DFT results

Formula  Space group  Case  measured  Theory  Remark  Result
BeHg3Se3Te  Amm2  -  -  DFT-LDA  doubtful: it includes the strain energy of another functional's geometry  formation enthalpy -0.21 eV per atom
cesium silver fluoride Cs3Ag2F9  P-3m1  -  -  r²SCAN  -  net magnetization 0.00 μB/atom
Co2Si3O8  I212121  -  -  r²SCAN  -  volume 12.8 Å3/atom
amorphous Nb–Zr–Y–Sc–O (11.4 at.% Nb, 10 at.% Zr, 6.7 at.% Y, 5.4 at.% Sc and 66.6 at.% O)  -  -  -  r2SCAN+rVV10  a learned potential made the glass  Born effective charge averaged over Nb atoms 5.68 e; Born effective charge averaged over O atoms -2.47 e; Born effective charge averaged over Sc atoms 3.83 e; Born effective charge averaged over Y atoms 4.13 e; Born effective charge averaged over Zr atoms 5.16 e
C10H8CdClN3O2  P-1  -  -  r2SCAN+rVV10  -  E(VB) − E(VB−1) 0.29 eV
HoAuSn intermetallic  F-43m  -  -  r²SCAN  -  F_vib including zero-point energy at 50 K 20 meV per atom; F_vib including zero-point energy at 100 K 13 meV per atom; F_vib including zero-point energy at 200 K -14 meV per atom; F_vib including zero-point energy at 298 K -52 meV per atom; F_vib including zero-point energy at 600 K -216 meV per atom; F_vib including zero-point energy at 1000 K -492 meV per atom
manganese monogermanide  Pm-3m  cell parameters taken from MnSi  unstrained MnGe (cubic B20 (FeSi type), P213): saturation moment per atom = 1 μB (ceramic, high-field magnetisation)  GGA-PBEsol  -  net magnetization 0.00 μB/atom
ZrS2  -  Se substituting for S in a sheet, 3.12% Se  -  HSE  -  electron affinity (EA) 5.07 eV
neodymium metaborate  C2/c  conduction-band electrons  -  HSE  -  maximum PF/τ at room temperature 18 ×10¹⁰ W/(m K² s); maximum PF/τ at 600 K 30 ×10¹⁰ W/(m K² s); maximum PF/τ at 900 K 37 ×10¹⁰ W/(m K² s)
Sc4AsTe3  Cmmm  -  -  PBEsol + spin-orbit coupling  -  intrinsic resistivity at 300 K 40.0 μΩ-cm
rubidium tin hydride RbSnH  Ama2  -  -  GGA-PBEsol  -  lowest ω_opt(Γ) (< 0 if imaginary) 39.84 cm⁻¹
rubidium yttrium sulfide RbYS2  R-3m  at 2 gigapascals  -  GGA-PBEsol  -  lowest ω_opt(Γ) (< 0 if imaginary) 86.19 cm⁻¹; average lattice thermal conductivity at room temperature 5.391 W m-1 K-1; lattice thermal conductivity perpendicular to the c axis at room temperature 5.934 W m-1 K-1; lattice thermal conductivity in the c direction at room temperature 4.307 W m-1 K-1; directionally averaged lattice thermal conductivity at room temperature without isotope scattering 5.457 W m-1 K-1
HfGeAs  P4/nmm  -  -  r²SCAN  -  real permittivity ε′ at 633 nm 8.3; imaginary relative permittivity (2nk) at 633 nm 15
yttrium zirconium nitride YZr4N6  Cmcm  (130) slab  -  r²SCAN  -  vacuum work function 2.14 eV
yttrium scandium telluride YScTe2  R3m  -  -  r2SCAN+rVV10  -  formation enthalpy -1.45 eV per atom
Ca2YBiO6  R3  -  -  r²SCAN  -  calculated density 5.52 g/cm^3; formation energy ΔEcp relative to the most competing phases 0 meV per atom; atomization energy per atom 5.41 eV per atom
calcium gold indium silicide Ca3AuIn3Si2  P-62m  -  -  r²SCAN  -  N(EF) with SOC 0.15 per eV per atom
cerium nickel germanide CeNiGe  P63/mmc  -  -  r²SCAN  -  Pugh's ductility index (B/G) 2.53; speed of sound (longitudinal) 4.33 km/s; vt 2.20 km/s; average sound velocity 2.47 km/s; TD 275 K; minimum phonon thermal conductivity 0.68 W m-1 K-1
Y5GeS5  C2/m  -  -  r²SCAN  -  C44 35.4 GPa; C55 58.3 GPa; C66 37.5 GPa; C15 -14.2 GPa; C25 1.2 GPa; C35 17.3 GPa
Ta5Cr intermetallic  C2/m  uniaxial strain ∥ [001]: +2%, transverse dimensions constant  -  r²SCAN  without LO-TO splitting  highest phonon wavenumber at q = 0 (without LO–TO splitting) 229 cm⁻¹
Na2S2O7  P-1  -  -  r²SCAN  without LO-TO splitting  highest phonon wavenumber at q = 0 (without LO–TO splitting) 1299 cm⁻¹
Na3TeF  Pm-3m  +3.6% uniaxial strain along [111]  -  r2SCAN+D4  -  volume 20.6 Å3/atom
TaVPd4 intermetallic  Pmmm  -  -  r²SCAN  -  volume 15.0 Å3/atom
Pd3Pt2Au3  Immm  -  -  r²SCAN  -  average QTAIM atomic volume of Pd 14.7 Å³; average QTAIM atomic volume of Pt 16.5 Å³; average QTAIM atomic volume of Au 16.7 Å³
TlCu2Br8  P-1  -  -  HSE  -  computed direct gap Eg^dir 1.47 eV; computed electronic band gap Eg with SOC included 1.38 eV
calcium orthostannate  Pbam  -  -  HSE06+BSE  -  index of refraction n at a wavelength of 589 nm accounting for electron-hole attraction 1.982
yttrium rhodium sulfide Y6RhS5  C2/m  -  -  r²SCAN  -  calculated density 5.07 g/cm^3; formation energy ΔEcp relative to the most competing phases 3 meV per atom; atomization energy per atom 5.77 eV per atom; N(EF) 0.54 per eV per atom
SbAsTe3  Pnma  -  -  HSE  -  computed direct gap Eg^dir 0.91 eV; computed electronic band gap Eg with SOC included 0.67 eV; computed lowest direct energy gap with spin–orbit effects 0.72 eV
ScInN2  R3m  -  -  GGA-PBEsol  -  hole effective mass (harmonic mean over directions) 0.935 mₑ; VRH shear modulus G 45.89 GPa; Hill-averaged Young's modulus 124.3 GPa; C11 230.8 GPa; C12 114.2 GPa
V2OBr3  P21/m  -  -  r2SCAN+U+rVV10  -  volume 22.2 Å3/atom
Pt(111) (Fm-3m)/Bi(0001) (R-3m), coincidence cell 4  -  -  -  r2SCAN+rVV10  -  work of separation W_sep 1.72 J/m2; smallest cross-interface atomic separation 2.64 Å; Φ(Pt) − Φ(Bi) 1.75 eV
Y4C2Sb  Cmcm  -  -  r²SCAN  -  electron count per formula unit in the interstitial region 0.10